Computed values

formula; space group; lab value; method; result
Ca-Mg-Al compound Ca₃MgAl₈; #160; -; r2SCAN; "E_above_hull 8 meV per atom; atomisation energy per atom 3.33 eV/atom; density of states at the Fermi level 0.43 per eV per atom; bare Sommerfeld coefficient 12.1 mJ/(mol K²); volumetric mass density 2.43 g/cm³"
Cu-Ag-Zn compound CuAg₂Zn₉; #2; -; r2SCAN; "E_above_hull 63 meV per atom; atomisation energy per atom 1.90 eV/atom; density of states at the Fermi level 0.21 per eV per atom; bare Sommerfeld coefficient 6.0 mJ/(mol K²); volumetric mass density 8.08 g/cm³"
hafnium nickel sulfide Hf₄Ni₂S; #12; -; r2SCAN; "E_above_hull 66 meV per atom; atomisation energy per atom 6.11 eV/atom; density of states at the Fermi level 0.57 per eV per atom; bare Sommerfeld coefficient 9.38 mJ/(mol K²); volumetric mass density 11.63 g/cm³; formation energy with SOC -0.724 eV/atom"
tantalum niobium oxide TaNbO₄; #13; -; r2SCAN; "E_above_hull 71 meV per atom; atomisation energy per atom 7.10 eV/atom; density of states at the Fermi level 0.12 per eV per atom; bare Sommerfeld coefficient 1.68 mJ/(mol K²); volumetric mass density 7.95 g/cm³; formation energy with SOC -2.807 eV/atom"
AgBi2IrO6; R3; -; r2SCAN; "E_above_hull 74 meV per atom; atomisation energy per atom 4.07 eV/atom; density of states at the Fermi level 0.15 per eV per atom; bare Sommerfeld coefficient 3.4 mJ/(mol K²); volumetric mass density 9.50 g/cm³; formation energy with SOC -0.833 eV/atom"
Ti-Ta-Nb compound Ti₅TaNb₆; #65; -; r2SCAN; "E_above_hull 77 meV per atom; atomisation energy per atom 5.76 eV/atom; density of states at the Fermi level 1.31 per eV per atom; bare Sommerfeld coefficient 37.0 mJ/(mol K²); volumetric mass density 7.61 g/cm³; formation energy with SOC 0.074 eV/atom"
Hf-Co-Sn compound Hf₂CoSn₂; #12; -; r2SCAN; "E_above_hull 91 meV per atom; atomisation energy per atom 5.10 eV/atom; density of states at the Fermi level 0.49 per eV per atom; bare Sommerfeld coefficient 5.80 mJ/(mol K²); volumetric mass density 11.06 g/cm³; formation energy with SOC -0.302 eV/atom"
calcium phosphide Ca₅P₉; #43; -; r2SCAN; "E_above_hull 99 meV per atom; atomisation energy per atom 3.84 eV/atom; density of states at the Fermi level 0.31 per eV per atom; bare Sommerfeld coefficient 10.2 mJ/(mol K²); volumetric mass density 2.61 g/cm³"
lithium actinium platinum oxide LiAc₂PtO₆; #14; -; r2SCAN; "E_above_hull 0.0 meV per atom; atomisation energy per atom 5.61 eV/atom; density of states at the Fermi level 0.52 per eV per atom; bare Sommerfeld coefficient 12.2 mJ/(mol K²); volumetric mass density 9.82 g/cm³; formation energy with SOC -2.487 eV/atom"
strontium nickel plutonium nitride SrNiPu₂N₄; #63; -; r2SCAN; "E_above_hull 0.0 meV per atom; atomisation energy per atom 5.13 eV/atom; density of states at the Fermi level 0.36 per eV per atom; bare Sommerfeld coefficient 6.80 mJ/(mol K²); volumetric mass density 9.90 g/cm³; formation energy with SOC -1.170 eV/atom"
ReB2-type ruthenium diboride (RuB2); -; RuB2 (Pmmn): Sommerfeld coefficient = 1.65 mJ/(mol K²) (from 0.085 to 3 K, from the heat capacity, on a polycrystal), density = 7.567 g/cm³ (X-ray); r2SCAN; "E_above_hull 16 meV per atom; atomisation energy per atom 6.52 eV/atom; density of states at the Fermi level 0.35 per eV per atom; bare Sommerfeld coefficient 2.43 mJ/(mol K²); volumetric mass density 7.66 g/cm³"
Mn₃Ni₃AsP₂; #189; -; r2SCAN; "E_above_hull 25 meV per atom; atomisation energy per atom 4.24 eV/atom; density of states at the Fermi level 0.41 per eV per atom; bare Sommerfeld coefficient 8.73 mJ/(mol K²); volumetric mass density 7.00 g/cm³"
Fe2Rh3Cu; P-3m1; -; r2SCAN; "E_above_hull 17 meV per atom; atomisation energy per atom 5.09 eV/atom; density of states at the Fermi level 0.63 per eV per atom; bare Sommerfeld coefficient 9.00 mJ/(mol K²); volumetric mass density 10.18 g/cm³"
RbBa₂TeO₆; #14; -; r2SCAN; "E_above_hull 89 meV per atom; atomisation energy per atom 4.45 eV/atom; density of states at the Fermi level 0.29 per eV per atom; bare Sommerfeld coefficient 6.7 mJ/(mol K²); volumetric mass density 5.45 g/cm³; formation energy with SOC -2.029 eV/atom"
Nd-Co-Al compound Nd₂Co₂Al; #71; -; r2SCAN; "E_above_hull 76 meV per atom; density of states at the Fermi level 0.56 per eV per atom; bare Sommerfeld coefficient 6.65 mJ/(mol K²); volumetric mass density 7.01 g/cm³; total mag. moment w/o 4f contribution 2.35 μB per formula unit"
Mg-Ir compound Mg₂Ir; #63; -; r2SCAN; "E_above_hull 20 meV per atom; atomisation energy per atom 3.86 eV/atom; density of states at the Fermi level 0.27 per eV per atom; bare Sommerfeld coefficient 1.89 mJ/(mol K²); volumetric mass density 8.30 g/cm³; formation energy with SOC -0.327 eV/atom"
La-Mn-Zn compound La₄MnZn; #12; -; r2SCAN; "E_above_hull 69 meV per atom; atomisation energy per atom 3.46 eV/atom; density of states at the Fermi level 1.02 per eV per atom; bare Sommerfeld coefficient 14.40 mJ/(mol K²); volumetric mass density 6.18 g/cm³"
scandium chromium arsenide ScCrAs₂; #166; -; r2SCAN; "E_above_hull 62 meV per atom; atomisation energy per atom 4.25 eV/atom; density of states at the Fermi level 0.11 per eV per atom; bare Sommerfeld coefficient 1.04 mJ/(mol K²); volumetric mass density 5.54 g/cm³"
LaPd2GaGe; P4/nmm; -; r2SCAN; "E_above_hull 0.0 meV per atom; atomisation energy per atom 4.66 eV/atom; density of states at the Fermi level 0.67 per eV per atom; bare Sommerfeld coefficient 7.85 mJ/(mol K²); volumetric mass density 8.42 g/cm³"
titanium zinc nitride Ti₄ZnN₂; #63; -; r2SCAN; "E_above_hull 16 meV per atom; atomisation energy per atom 5.54 eV/atom; density of states at the Fermi level 0.34 per eV per atom; bare Sommerfeld coefficient 5.67 mJ/(mol K²); volumetric mass density 5.51 g/cm³"
Zr-Rh-Al compound Zr₆RhAl₂; #189; -; r2SCAN; "E_above_hull 1 meV per atom; atomisation energy per atom 5.66 eV/atom; density of states at the Fermi level 1.12 per eV per atom; bare Sommerfeld coefficient 23.76 mJ/(mol K²); volumetric mass density 6.27 g/cm³"
ErCdGa; P-62m; -; r2SCAN; "E_above_hull 0.0 meV per atom; density of states at the Fermi level 0.12 per eV per atom; bare Sommerfeld coefficient 0.84 mJ/(mol K²); volumetric mass density 9.05 g/cm³"
V-Pt-Ga compound V₆PtGa; #200; -; r2SCAN; "E_above_hull 9 meV per atom; atomisation energy per atom 4.95 eV/atom; density of states at the Fermi level 0.91 per eV per atom; bare Sommerfeld coefficient 17.20 mJ/(mol K²); volumetric mass density 8.67 g/cm³; formation energy with SOC -0.385 eV/atom"
Nb2V3Si; P63/mmc; -; r2SCAN; "E_above_hull 30 meV per atom; atomisation energy per atom 5.62 eV/atom; density of states at the Fermi level 0.82 per eV per atom; bare Sommerfeld coefficient 11.58 mJ/(mol K²); volumetric mass density 6.93 g/cm³"